Calculations on Cs2TlHg2F7 (space group I4/mmm, No. 139) with r²SCAN yield an E_above_hull of 55 meV/atom, an E_coh of 2.99 eV/atom, a density of 6.76 g cm⁻³ and a spin-orbit-corrected formation energy per atom of -2.091 eV/atom.
With r²SCAN, we obtain for Dy2CdGe2 (space group P4/mbm, No. 127) a perceptual lightness L* of 76, a redness (a*) of -2, a color parameter b* of 0.00 and a CIELAB chroma C* of 2.
Calculations on WPd2Ag (space group P4/mmm, No. 123) (-0.75% biaxial strain in the (001) plane) with rMS-RPBEl yield a DOS within ~0.2 eV of EF of 0.456 states/eV per atom, a Fermi velocity averaged over the Fermi surface of 5.725 10⁵ m/s, a strain energy per atom of 1.836 meV/atom and an average of the two in-plane principal stresses (tension taken as positive) of -2.267 GPa.
With r2SCAN+U, we obtain for GeWO4 (space group C2/c, No. 15) a second-order elastic constant C46 of -10.8 GPa.
With r²SCAN, we obtain for Mn3Ni24Ge5 (space group P4/mmm, No. 123) a density of 9.07 g cm⁻³, an energy relative to competing phases of 5 meV/atom, an E_coh of 4.62 eV/atom and a density of states at the Fermi level of 0.50 per eV per atom.
With r2SCAN+SOC, we obtain for electrons in rhombohedral AgBiSe2 (space group R-3m) (remark: The undoped crystal's own electrons and holes change the coefficient by 10 μV/K or more up to 10¹⁸ per cm³ at 300 K, up to 10¹⁹ at 600 K and up to 10²⁰ at 900 K, and the second set's often at heavier doping and lower temperature too. Those values, of which some even have their sign reversed, hang on the gap, and on giving electrons and holes the same relaxation time. r2SCAN usually makes a gap too narrow. HSE06 gives these bands a gap of 0.38 eV) a Seebeck coefficient α for a doping density of 1e+18/cm³ at 600 K of 92 uV/K, a Seebeck coefficient α for a doping density of 1e+19/cm³ at 600 K of -100 uV/K, a Seebeck coefficient α for a doping density of 1e+20/cm³ at 600 K of -152 uV/K and a Seebeck coefficient α for a doping density of 1e+21/cm³ at 600 K of -78 uV/K.
Calculations on SrBiCuSe3 (space group P21/m, No. 11) (at 300 K) with r2SCAN+rVV10 yield an ω at 50% κph accumulation of 28 cm⁻¹ and an ω at 90% κph accumulation of 87 cm⁻¹.
Calculations on MgFeF6 (space group R-3, No. 148) (+1.6% biaxial strain in the (0001) plane) with GGA-PBEsol (remark: doubtful: two programs disagree under PBEsol) yield an atomic volume of 13.0 Å³/atom.
Calculations on AgAlSe2 (silver aluminum selenide) (space group P3m1, No. 156) (-1.5% uniaxial strain along [1-100]) with CHGNet 0.3.0 (machine-learned potential) yield a strain energy per atom of 0.502 meV/atom and a uniaxial stress (+ tensile, − compressive) of -0.515 GPa.
Calculations on Nb3V3Fe2 (space group Fmmm, No. 69) with GGA-PBEsol yield a density of 8.158 g cm⁻³, a mean nearest-neighbour distance of 2.598 angstrom, a unit-cell parameter a of 6.073 angstrom, a lattice parameter b of 8.433 angstrom, a lattice parameter c of 8.636 angstrom and an average distance d_avg from Nb to the 8 nearest atoms of 2.619 angstrom.
With r2SCAN with HSE06 band edges, we obtain for a Zn vacancy in Bi6ZnO7(PO4)2 (space group C2, No. 5) a (+/2+) defect level above the top of the valence band of 1.38 eV and a (+/2+) defect level below the bottom of the conduction band of 2.68 eV.
Calculations on KNa3Au2Bi2 (space group Pm) with r2SCAN+rVV10 shifted to the HSE06 gap yield a calculated absorption onset energy minus bandgap of 0.32 eV, an optical absorption edge at 10 μm⁻¹ (direct transitions only) of 1.23 eV, an absorption coefficient at 589 nm from direct transitions of 52 per μm and an ideal solar conversion efficiency of a 0.5 micron thick PV cell without phonon-assisted absorption of 18.8 %.
With HSE, we obtain for ordered Fe3Al0.5Ga0.5 (space group Pmmn, No. 59) (2 + 2 superlattice) (remark: doubtful: the cells may be in different spin or electronic states, so their differences needn't come from the stated change) a DOS within ~0.4 eV of EF of 0.414 states/eV per atom, a DOS spin polarization near EF of -44.92 % and a maximum local spin moment of 2.983 Bohr magnetons.
With r2SCAN+U+rVV10, we obtain for RbBiVI6 (space group P312, No. 149) a basal-plane hole effective mass of 10 mₑ and a hole effective mass along the c axis of 26 mₑ.
With HSE, we obtain for amorphous Si53Al38Ti9 oxynitride with 32% N (remark: a learned potential made the glass) a calculated electronic gap counting tail states of 3.171 eV.
With r2SCAN with HSE06 band edges, we obtain for P replacing N in Ca(N3)2 (calcium azide) (space group Fddd, No. 70) (site 16g at 0.12 0.12 0.5) an emission FWHM at 300 K for hole capture in charge state -1 of 0.85 eV.
With r2SCAN+rVV10, we obtain for BaAs (space group Immm) a second-order elastic constant C11 of 51.1 GPa, a second-order elastic constant C12 of 23.0 GPa, a second-order elastic constant C13 of 17.3 GPa, a second-order elastic constant C22 of 60.6 GPa, a second-order elastic constant C23 of 29.2 GPa and a second-order elastic constant C33 of 63.1 GPa.
Calculations on a H vacancy in C2H10As2N2O4 (space group C2/c, No. 15) (site 8f at 0.15 0.19 0.95) with r2SCAN+rVV10 with HSE06 band edges yield a zero-phonon line for electron capture in charge state 0 of 3.59 eV, an E_rel (e⁻ capture at q = 0) of 1.44 eV, a mean phonon energy ħω for electron capture at q = 0 of 120 meV, a classical electron capture barrier for charge state 0 of 0.80 eV, a vertical emission energy for radiative electron capture by the 0 state of 2.15 eV and an emission bandwidth at 300 K for electron capture by a center of charge 0 of 0.99 eV.
With HISS, we obtain for Li5NBr2 (space group Immm) (at 12 GPa) a calculated bandgap of 3.83 eV.
Calculations on a Cd vacancy in CdIn4As4S (space group R3m, No. 160) (in the growth that favours it most) with r2SCAN+rVV10 with HSE06 band edges yield an energy of formation for net charge 0 with the electron chemical potential at the VBM of 2.27 eV, an energy of formation for net charge -1 with the electron chemical potential at the VBM of 2.30 eV and an energy of formation for net charge -2 with the electron chemical potential at the VBM of 2.45 eV.
Calculations on electrons in Ge3Te2Se (space group P3m1, No. 156) with r2SCAN+SOC (remark: The undoped crystal's own electrons and holes change the coefficient by 10 μV/K or more up to 10¹⁸ per cm³ at 600 K and up to 10¹⁹ at 900 K, and the second set's often at heavier doping and lower temperature too. Those values hang on the gap, and on giving electrons and holes the same relaxation time. r2SCAN usually makes a gap too narrow. HSE06 gives these bands a gap of 0.57 eV) yield a Seebeck coefficient α for a doping density of 1e+18/cm³ at 300 K of -427 uV/K, a Seebeck coefficient α for a doping density of 1e+19/cm³ at 300 K of -236 uV/K, a Seebeck coefficient α for a doping density of 1e+20/cm³ at 300 K of -88 uV/K and a Seebeck coefficient α for a doping density of 1e+21/cm³ at 300 K of -64 uV/K.
With r2SCAN with HSE06 band edges, we obtain for Nd replacing Sr in Sr-hardystonite (strontium zinc silicate) (in the growth that favours it most) (remark: further charges may be stable) an E_form (EF at midgap) of -0.40 eV.
Calculations on C4H18B10N2 (space group C2/c, No. 15) with r2SCAN+rVV10 yield a Bader volume averaged over C sites of 9.9 Å^3, a Bader volume averaged over H sites of 8.4 Å^3, a Bader volume averaged over B sites of 6.0 Å^3 and a Bader volume averaged over N sites of 16.7 Å^3.
Calculations on C14H12N2O4SZn (space group P-1, No. 2) with r2SCAN+rVV10 yield a NN H–C separation of 1.08 angstrom, a NN N–C separation of 1.33 angstrom, a distance between nearest carbon atoms of 1.36 angstrom, a NN O–S separation of 1.45 angstrom and a NN Zn–O separation of 1.92 angstrom.
Calculations on Li2SOH2 (space group Pmn21, No. 31) with rMGGAC yield a calculated bandgap of 4.08 eV.
Calculations on ordered Cd0.2Hg0.6Zn0.2Te (space group R3m, No. 160) with HISS+SOC yield a calculated minimum direct band gap of 0.353 eV.
Calculations on Sn replacing Zn in Ca2ZnGa4Al3 (space group P-4m2, No. 115) (1 in 4) with WC yield a DOS within ~0.4 eV of EF of 0.227 states/eV per atom.
With r²SCAN, we obtain for NpPt (space group Cmcm, No. 63) a Bader volume averaged over Np sites of 21.1 Å^3 and a Bader volume averaged over Pt sites of 25.5 Å^3.
With r2SCAN with HSE06 band edges, we obtain for Hf vacancy in Ba3Hf2O7 (space group I4/mmm) (in the growth that favours it most) an energy of formation for net charge 0 with the electron chemical potential at the VBM of 6.05 eV, an energy of formation for net charge -3 with the electron chemical potential at the VBM of 10.01 eV and an energy of formation for net charge -4 with the electron chemical potential at the VBM of 12.02 eV.
With r2SCAN+U, we obtain for Ca2Mn3O8 (space group C2/m, No. 12) a B0 of 144 GPa. Experimentally, it has a bulk modulus of 136.8 GPa (monoclinic layered, 290 K, high-pressure neutron powder diffraction).
Calculations on Hf5Ga3 on 6H-SiC(0001) with r²SCAN yield an interfacial energy of 1.40 J/m2.
With r2SCAN+rVV10, we obtain for Sn2GeTe3 (space group P-3m1) a B0 of 50 GPa.